Calculated properties

r²SCAN predicts that tetragonal Cu2MgS4Si (I-42m) (temperature: 300 K) has a lattice thermal conductivity along the a axis within a single 100 nm grain of 3.2 W/(m K), a κL along b in a single 100 nm grain of 3.2 W/(m K) and an intragrain lattice thermal conductivity along c for a grain size of 100 nm of 2.2 W/(m K).
GGA-PBEsol predicts that hexagonal C2GeSeZr4 (P-6m2) (remark: without LO-TO splitting) has a highest optical phonon frequency at Γ of 567 1/cm.
LDA predicts that tetragonal AlIr2Mo (P4/mmm) has a V/N of 13.7 Å^3/atom.
r²SCAN predicts that BaY(BO3)2 (C2/c) has a 5p orbital population per Ba atom (occupied states) of 5.9, a centre of gravity of the occupied Ba 5p states with respect to the Fermi energy of -10.21 eV, a 4d orbital population per Y atom (occupied states) of 1.1, a centre of gravity of the occupied Y 4d states with respect to the Fermi energy of -3.16 eV, a 2p orbital population per B atom (occupied states) of 1.0 and a centre of gravity of the occupied B 2p states with respect to the Fermi energy of -4.01 eV.
r²SCAN predicts that a self-trapped electron in orthorhombic Fe2MoP12 (Pbcn) (remark: no self-trapped carrier was found) has an energy gain of the trapped state over the delocalized state of 0.00 eV.
r2SCAN+rVV10 gives orthorhombic Au2BaGeSe4 (I222) a 5p orbital population per Ba atom (occupied states) of 6.0, a VBM-referenced center of mass of the occupied Ba 5p partial DOS of -13.67 eV, a 5d orbital population per Au atom (occupied states) of 9.6, a VBM-referenced center of mass of the occupied Au 5d partial DOS of -3.70 eV, a 4s orbital population per Ge atom (occupied states) of 1.3 and a VBM-referenced center of mass of the occupied Ge 4s partial DOS of -10.35 eV.
r²SCAN predicts that BaSr5Pt3 (P2/m) has a resistivity × MFP, worst axis of 121 ×10⁻¹⁶ Ω m².
r²SCAN gives Y2FeIn3 (P63/mmc) an In quadrupolar coupling magnitude of 231 MHz and a highest zero-field quadrupole resonance frequency of the In nuclei of 37.6 MHz.
r2SCAN+D3(BJ) predicts that a sheet of Bi3Sb3S2Te7 (P1) (2 layers) has a cleaving energy of 0.31 J m-2.
evGW0@PBEsol gives tetragonal Ag3K2LiO8V2 (P-4) (-1% (001) biaxial strain) a calculated band gap of 3.50 eV.
r²SCAN gives tetragonal CuK3O2 (P41212) a conduction-band effective mass parallel to the ab plane of 0.59 m_0 and a c-axis electron effective mass of 0.94 m_0.
r²SCAN predicts that monoclinic Ba4CGaN5 (P21/c) has a calculated band gap of 1.88 eV.
HSE predicts that monoclinic K3O8P2Sr (C2/m) has a calculated band gap of 1.93 eV.
As measured, O3TiZn (R-3) has a density of 5.16 g/cm³. r²SCAN predicts that LiNbO3-type O3TiZn has a shear modulus of elasticity of 78.6 GPa, a modulus of elasticity in tension of 208 GPa, a ν of 0.32, a ρ of 5.22 g/cm3, a bulk modulus of 192 GPa and an elastic anisotropy (universal index) of 0.24.
r²SCAN gives rhombohedral CaCd2NpO6 (R3) an n-type DOS effective mass of 5.6 m_0, an effective density of states for electrons at room temperature of 3.3e+20 cm^-3, an energy offset of the next same-spin conduction band of 0.08 eV, an exchange splitting between the conduction band minima of the two spin channels of 0.11 eV, a density of states effective mass of holes of 37 m_0 and an effective density of states in the valence band at room temperature of 5.7e+21 cm^-3.
rSCAN gives a (10-10)-oriented hexagonal Al3AsSb2 surface (P63mc) (3.7 Å thin film) (remark: doubtful: it includes the strain energy of another functional's geometry) a γ_surf of 0.49 J m-2.
r²SCAN gives a (013)-oriented orthorhombic CuRhTa surface (Imm2) a γ_surf of 2.47 J m-2.
HSE gives a complex of nitrogen at the oxygen position and nitrogen at the oxygen position (N(O)–N(O)) in monoclinic GaInO4Zn (P2/m) (alloy in an ordered configuration) a M_tot (q = +1) of 1 μ_B, a M_tot (q = -1) of 1 μ_B and a M_tot (q = -2) of 0 μ_B.
r²SCAN predicts that orthorhombic Ru3V (Pmm2) has a resistivity × MFP, worst axis of 10.6 ×10⁻¹⁶ Ω m².
GGA-PBEsol gives cubic MnRhTe (F-43m) (remark: without LO-TO splitting) a highest optical phonon frequency at Γ of 208 1/cm.
r²SCAN predicts that trigonal BiO6RuSb (P-31c) has a ΔE to next VB (same spin) of 0.62 eV.
Experimentally, Cl2V (P-3m1) has a = 3.6 Å. r2SCAN+D3 predicts that CdI2-type Cl2V has a unit-cell edge length a of 3.544 angstrom and a lattice parameter c of 5.818 angstrom.
r²SCAN gives orthorhombic CuMgO4V (Cmcm) a bulk modulus B of 130 GPa.
r2SCAN+rVV10 predicts that a vertical arsenene/In2Se3-oct heterostructure of monolayers has an adhesion energy of 12.87 meV Å⁻², an interlayer distance of 3.495 angstrom and an interface dipole potential step of -0.219 eV.
r²SCAN predicts that monoclinic BiK5O5 (C2) has a 3p orbital population per K atom (occupied states) of 6.0, a VBM-referenced center of mass of the occupied K 3p partial DOS of -12.60 eV, a 6s orbital population per Bi atom (occupied states) of 1.0, a VBM-referenced center of mass of the occupied Bi 6s partial DOS of -7.98 eV, a 6p orbital population per Bi atom (occupied states) of 1.2 and a VBM-referenced center of mass of the occupied Bi 6p partial DOS of -2.90 eV.
r²SCAN gives safflorite (As2Co) (Pnnm) an elastic modulus c44 of 77.3 GPa, an elastic modulus c55 of 134 GPa and an elastic modulus c66 of 145 GPa.
r2SCAN+rVV10 predicts that monoclinic Al2Se3 (Cc) has a maximum phonon wavenumber of 442 1/cm, a highest Γ-point LO phonon wavenumber of 441 1/cm, a phonon band center of 213 1/cm, an equivalent Debye temperature for the first phonon frequency moment of 408 K, a largest phonon band gap of 88 1/cm and a ZPE of 39.6 meV per atom.
r²SCAN predicts that tetragonal Au2Pd9Sn (P4/mmm) has an EFG tensor eigenvalue Vzz for Sn of -3.44 ×10²¹ V/m² and an asymmetry parameter η of the Sn EFG tensor of 0.00.
In the lab, Th (Fm-3m) shows a resistivity of 15.2 μΩ cm (293 K). r²SCAN gives face-centered cubic Th an intrinsic resistivity at 300 K of 13.0 μΩ cm.
r²SCAN gives triclinic Cu2MgO12Si4 (P-1) a B/G of 1.60, a longitudinal sound velocity of 6.87 km s⁻¹, a shear-wave speed cs of 4.01 km s⁻¹, an average acoustic velocity of 4.44 km s⁻¹, a Debye temperature θD of 597 K and a κ_min of 1.7 W/(m K).
r²SCAN gives orthorhombic Au2Ca5Ga2 (Cmce) a Fermi-level density of states of 0.66 per eV per atom.
r2SCAN + spin-orbit coupling gives Ti2VCo (Fm-3m) a spin magnetization μ₀M of 0.38 T.